{"formula": "Nb2PtSe2S4", "sg": "C2/m", "case": "at 600 K", "xc": "r2SCAN+rVV10", "median group velocity v_g of the heat carriers in the direction of maximum thermal conductivity [km/s]": 2.5, "κ-weighted median phonon lifetime for transport along the most conductive direction [ps]": 5.9}
{"formula": "Mg2Cd3Se5", "sg": "Cm", "xc": "PBEsol", "a [Å]": 14.13, "b [Å]": 4.270, "unit cell dimension c [Å]": 10.41, "density [g/cc]": 4.748, "average nearest-neighbour interatomic distance [Å]": 2.595, "angle β between the conventional lattice vectors a and c [deg]": 119.7}
{"formula": "amorphous 65.3Al2O3-34.7BaO (mol%)", "xc": "r2SCAN+rVV10", "remark": "a learned potential made the glass", "minimum thermal conductivity κ_min at room temperature from the Cahill model [W/m·K]": 0.99, "glass-limit thermal conductivity from Cahill's formula for T ≫ Θ_D [W/m·K]": 1.1, "longitudinal sound speed c_L [km/s]": 5.65, "shear wave velocity [km/s]": 3.06}
{"formula": "Bi6PbTe10", "sg": "R-3m, no. 166", "xc": "r2SCAN+rVV10", "density [g/cc]": 7.63, "energy relative to the most stable decomposition products [meV per atom]": -1, "cohesion energy [eV/atom]": 2.82}
{"formula": "In2CaSb2", "sg": "R-3m, no. 166", "case": "start: HSE06", "xc": "G0W0 from HSE06 with spin-orbit coupling", "G₀W₀ margin of the topological class [eV]": 0.35, "signed inversion gap at the G0W0 level (negative when bands are inverted) [eV]": 0.35, "persistent inversion energy in the single-shot GW approximation [eV]": 0.35}
{"formula": "K3(CO3)F", "sg": "R-3c", "case": "holes", "xc": "HSE06 + spin-orbit coupling", "remark": "The holes are so heavy that they may hop rather than move in bands, which the calculation assumes", "peak thermoelectric power factor per relaxation time at room temperature [×10¹⁰ W/(m K² s)]": 4.4, "peak thermoelectric power factor per relaxation time at 600 K [×10¹⁰ W/(m K² s)]": 3.5, "peak thermoelectric power factor per relaxation time at 900 K [×10¹⁰ W/(m K² s)]": 2.5}
{"formula": "amorphous 55MgO-36SiO2-9TiO2 (mol%)", "xc": "a learned potential", "density [g/cc]": 2.814, "total atom concentration [atoms/nm³]": 81.423, "average cation CN": 4.596}
{"formula": "GaCdRb2Sb2", "sg": "Ibam, no. 72", "xc": "r2SCAN+rVV10", "ε_2 at 3 eV excluding the intraband (Drude) term": 9.1, "ε_2 at 5 eV excluding the intraband (Drude) term": 7.7}
{"formula": "PtTl2Br4Cl2", "sg": "C2/m, no. 12", "xc": "r2SCAN+rVV10", "ΔE(VB1–VB2) [eV]": 0.00}
{"formula": "Cr3C2(001) deposited on Rh2P(100)", "xc": "r2SCAN+rVV10", "work of separation [J/m²]": 5.33, "smallest cross-interface atomic separation [Å]": 2.18, "contact potential difference Φ(Cr3C2) − Φ(Rh2P) [eV]": 0.08}
{"formula": "Pt6PdNb2", "sg": "C2/m, no. 12", "xc": "r2SCAN", "Pd quadrupolar coupling constant C_Q (absolute value) [MHz]": 120, "highest NQR transition frequency for Pd [MHz]": 35.2}
{"formula": "AlInSc4", "sg": "P-6m2, no. 187", "xc": "HSE12", "calculated band gap E_g [eV]": 0.0}
{"formula": "CsNO3", "sg": "R3m", "xc": "r2SCAN+rVV10", "density [g/cc]": 3.63, "energy relative to the most stable decomposition products [meV per atom]": 23, "cohesion energy [eV/atom]": 3.94, "experimental value": "CsNO3 (P31): density = 3.66 g/cm³ (298 K)"}
{"formula": "Zn5CdSe6", "sg": "P3m1, no. 156", "case": "in the MgZn5Se6 lattice", "xc": "HSE06", "calculated minimum direct band gap [eV]": 2.062, "experimental value": "unstrained Zn5CdSe6 (alloy, F-43m): band gap = 2.43 eV (295 K, free-exciton photoluminescence)"}
{"formula": "Sc2SbSe", "sg": "Pmmn, no. 59", "xc": "PBEsol + spin-orbit coupling", "room-temperature resistivity [μΩ-cm]": 28}
{"formula": "Ag2CdGeTe3Se", "sg": "Cm", "case": "Te on Se's site, in the growth that favours it most", "xc": "r2SCAN+rVV10 with HSE06 band edges", "defect formation energy E^f for a mid-gap Fermi level [eV]": -0.06}
{"formula": "BeZnS2", "sg": "Pna21, no. 33", "xc": "r2SCAN", "electron effective mass along b [m0]": 0.36, "electron effective mass along [001] [m0]": 0.40, "electron effective mass along the a axis [m0]": 1.8}
{"formula": "BiLuO2", "sg": "R-3m, no. 166", "xc": "HSE06 + spin-orbit coupling", "Seebeck coefficient S_a of the undoped material at room temperature [μV K⁻¹]": 0, "Seebeck coefficient S_a of the undoped material at 600 K [μV K⁻¹]": -1, "Seebeck coefficient S_a of the undoped material at 900 K [μV K⁻¹]": -2, "intrinsic c-axis thermopower at room temperature [μV K⁻¹]": -21, "intrinsic c-axis thermopower at 600 K [μV K⁻¹]": -142, "intrinsic c-axis thermopower at 900 K [μV K⁻¹]": -204}
{"formula": "In3AlP4", "sg": "P-43m", "xc": "r2SCAN", "temperature derivative of the energy gap at room temperature [meV/K]": -0.41, "energy gap shift due to zero-point motion [meV]": -92, "band-gap renormalisation ΔE_g at room temperature [meV]": -169, "ΔE_g (0 K → 300 K) [meV]": -77, "⟨ε_∞⟩": 8.90}
{"formula": "CuCa2LiN2", "sg": "P42/mnm, no. 136", "xc": "r2SCAN", "calculated band gap E_g [eV]": 1.3}
{"formula": "Ba2Pd5Pt5", "sg": "Pmmm", "xc": "r2SCAN", "Ba 5p electron count per atom (filled states)": 6.0, "centre of gravity of the occupied Ba 5p states with respect to the Fermi energy [eV]": -12.64, "Pd 4d electron count per atom (filled states)": 9.3, "centre of gravity of the occupied Pd 4d states with respect to the Fermi energy [eV]": -2.54, "Pt 5d electron count per atom (filled states)": 9.0, "centre of gravity of the occupied Pt 5d states with respect to the Fermi energy [eV]": -2.88}
{"formula": "SnPd6Nb", "sg": "P4/mmm, no. 123", "xc": "r2SCAN", "EFG tensor eigenvalue V_zz for Nb [×10²¹ V/m²]": 0.17, "asymmetry parameter of the electric field gradient at Nb": 0.00, "Nb quadrupolar coupling constant C_Q (absolute value) [MHz]": 1.28, "highest NQR transition frequency for Nb [MHz]": 0.213, "EFG tensor eigenvalue V_zz for Sn [×10²¹ V/m²]": -0.59, "asymmetry parameter of the electric field gradient at Sn": 0.00}
{"formula": "NbTaSi2C4", "sg": "P3m1, no. 156", "case": "(10-10) in-plane biaxial strain of -4.5%", "xc": "r2SCAN", "remark": "without LO-TO splitting", "maximum zone-center phonon frequency (no LO-TO splitting) [cm^-1]": 826}
{"formula": "SnSe", "sg": "I4/mmm", "case": "(110) surface, 12.1 Å film", "xc": "PBEsol", "calculated band gap E_g [eV]": 0.0, "experimental value": "bulk SnSe (Pnma): band gap = 0.9 eV (approximate)"}